Simulation summary

trigonal CCrV (space group P3m1, no. 156) by r2SCAN -> net moment 0.00 μB/atom
cubic Cs₂F₆RuTl (space group Fm3̄m, no. 225) by r2SCAN -> energy above hull 17 meV/atom, cohesive energy 3.91 eV/atom, density 5.69 g/cm³, formation energy with spin-orbit coupling -2.394 eV/atom
tetragonal Ca₂Ge₃HfIr₄ (space group P4̄m2, no. 115), 193Ir Mössbauer parameters by r2SCAN -> mean isomer shift against Ir metal 0.47 mm/s
orthorhombic CoCu₂Pt₆W₃ (space group Cmmm, no. 65) by SevenNet-l3i5 (machine-learned potential) -> volume 14.6 Å³/atom
TlSe-type InTe₂Tl, at 6 GPa by HSE06 -> volume 28.4 Å³/atom; vs experiment: InTe2Tl (I4/mcm) at ambient pressure: volume 32.38 Å³/atom (diffraction)
tetragonal Ni₂O₄Zn (space group I4₁/a, no. 88) by r²SCAN+U -> largest atomic moment 1.00 μB, magnetisation 0.34 T, lead of parallel spins over the best other order 8 meV per magnetic atom
monoclinic H₃Li₂O₃Rb (space group P2₁/m, no. 11) by r²SCAN with spin–orbit coupling -> valence spin splitting 0.00 meV, valence spin splitting coefficient α 0.00 eV Å, conduction spin splitting 0.00 meV, conduction spin splitting coefficient α 0.00 eV Å
monoclinic LaS₃Y (100) (space group P2₁/m, no. 11), 15.6 Å film by HSE06 -> mean distance to the nearest neighbour 2.716 Å, distance between the film's outermost nuclei 14.08 Å, shortest distance between two atoms 2.576 Å
monoclinic C₆Cl₂N₂S₂Se₂ (space group P2₁/c, no. 14) by r²SCAN+rVV10 -> elastic constant (C46) 0.9 GPa
YAgS2 (space group P3m1), holes by r²SCAN with spin–orbit coupling -> Seebeck coefficient at 600 K (doping 1e+18 per cm³) 723 μV/K, Seebeck coefficient at 600 K (doping 1e+19 per cm³) 525 μV/K, Seebeck coefficient at 600 K (doping 1e+20 per cm³) 328 μV/K, Seebeck coefficient at 600 K (doping 1e+21 per cm³) 142 μV/K
Ni5SiAs (space group P4/mmm) by r2SCAN -> shear modulus 73.0 GPa, Young's modulus 195 GPa, Poisson ratio 0.34, density 8.13 g/cm³, hydrostatic bulk modulus 201 GPa, universal anisotropy index 1.1
triclinic Li₅Ni₃O₁₀Sn₂ (space group P1̄, no. 2) by r²SCAN+U -> mean Bader basin volume (Li) 3.0 Å³, mean Bader basin volume (Ni) 8.3 Å³, mean Bader basin volume (Sn) 9.6 Å³, mean Bader basin volume (O) 12.9 Å³
KCuPO4 (space group Cmce) by r2SCAN -> nearest neighbours (P–O) 1.50 Å, nearest neighbours (Cu–O) 1.91 Å, nearest neighbours (K–O) 2.63 Å
tetragonal AcK₂N₄Re (space group I4̄, no. 82) by r2SCAN -> field gradient Vzz (Ac) 46.9 ×10²¹ V/m², field gradient's asymmetry (Ac) 0.00, field gradient Vzz (Re) 11.0 ×10²¹ V/m², field gradient's asymmetry (Re) 0.00, quadrupole coupling size (Re) 517 MHz, highest NQR line (Re) 155 MHz
amorphous silicon-nitrogen-hydrogen (50 at.% Si, 17 at.% N and 33 at.% H, 1.855 g/cm3) by r²SCAN+rVV10 (remark: a learned potential made the glass) -> harmonic heat capacity (500 K) 1.11 J/(g K), harmonic heat capacity (600 K) 1.18 J/(g K)
monoclinic F₅TlU (space group P2₁/c, no. 14) by r²SCAN+U shifted to the HSE06 gap -> refractive index at long wavelengths 1.70, electronic permittivity 2.90, refractive index at 589 nm 1.72, birefringence at long wavelengths 0.033, birefringence at 589 nm 0.033, Abbe number 46
triclinic C₆H₆BrCdNO₃ (space group P1̄, no. 2) by r2SCAN -> r2SCAN gap without the coupling 3.68 eV
Heusler HfNi₂Sn by HSE06+D3 -> energy of formation -0.69 eV/atom
monoclinic Cd₂Se₂Te₃Zn₃ (space group Cm, no. 8) by r2SCAN -> lattice constant a 7.478 Å, lattice constant b 4.325 Å, lattice constant c 17.91 Å, density 5.566 g/cm³, mean distance to the nearest neighbour 2.604 Å, mean distance from Se to its 4 nearest neighbours 2.604 Å
orthorhombic AlCl₄Cs (space group Pnma, no. 62), S_Cl (site 1 of 3), 1 in 32 by HISS -> theoretical widest gap near the Fermi level 3.147 eV, theoretical gap between filled and empty levels 3.037 eV, net spin moment of the cell 1 μB, largest spin moment on one atom 0.585 μB
monoclinic CoGdNaO₆W (space group P2₁, no. 4) by HSE06 -> theoretical least direct gap 3.74 eV, theoretical band gap with spin-orbit coupling 3.62 eV
monoclinic HfO₂, Nᵢ–Sn_Hf center by HSE06 -> transition level above valence band (+3/+2) 1.23 eV, transition level below conduction band (+3/+2) 4.46 eV, transition level above valence band (+2/+1) 2.00 eV, transition level below conduction band (+2/+1) 3.69 eV, transition level above valence band (+1/0) 2.36 eV, transition level below conduction band (+1/0) 3.33 eV
tetragonal As₂NbSi₂Ta (space group P4mm, no. 99) by r2SCAN -> bulk modulus 164 GPa
monoclinic AgAuCl₄ (space group C2/c, no. 15), O_Cl, site 8f at 0.12 0.02 0.41 by HSE06 -> transition level above valence band (0/-1) 1.54 eV, transition level below conduction band (0/-1) 0.23 eV
triclinic C₁₆H₂₆Cl₂CoN₂O₂ (space group P1̄, no. 2) by r²SCAN+rVV10 -> electrons per atom (filled shells, N 2p) 4.1, band centre from the valence band top (filled shells, N 2p) -6.44 eV, electrons per atom (filled shells, H 1s) 0.6, band centre from the valence band top (filled shells, H 1s) -6.30 eV, electrons per atom (filled shells, Co 3d) 7.3, band centre from the valence band top (filled shells, Co 3d) -1.87 eV
rhombohedral Cl₆InNaPb₂ (space group R3, no. 146) by r²SCAN+rVV10 -> electron density of states mass 7.0 m_e, effective density of conduction states at 300 K 4.7e+20 per cm³, distance to the next conduction band 0.48 eV, hole mass 3.2 m_e, hole density of states mass 3.2 m_e, effective density of valence states at 300 K 1.5e+20 per cm³
tetragonal AgAl₂Au₇ (101) (space group I4/mmm, no. 139) by r2SCAN -> surface energy 0.94 J/m2
monoclinic AgCd₂Zn (space group Pm, no. 6) by HSE06 -> energy of formation -0.02 eV/atom
tetragonal Al₆AuBa (space group P4/mmm, no. 123) by SOGGA -> volume 20.6 Å³/atom
rhombohedral N₄Zr₃ (space group R3̄m, no. 166) by PET-OMat-S (machine-learned potential) -> energy of formation -1.58 eV/atom
MgAuCu2 (space group P4/mmm), neutral Au vacancy, 32-atom cell, from the pure elements by HSE06 (remark: doubtful: it includes the strain energy of another functional's geometry) -> defect formation energy 1.35 eV
orthorhombic C₇H₁₄Br₂O₃ (space group Pmn2₁, no. 31) by r²SCAN+rVV10 -> energy of formation -0.34 eV/atom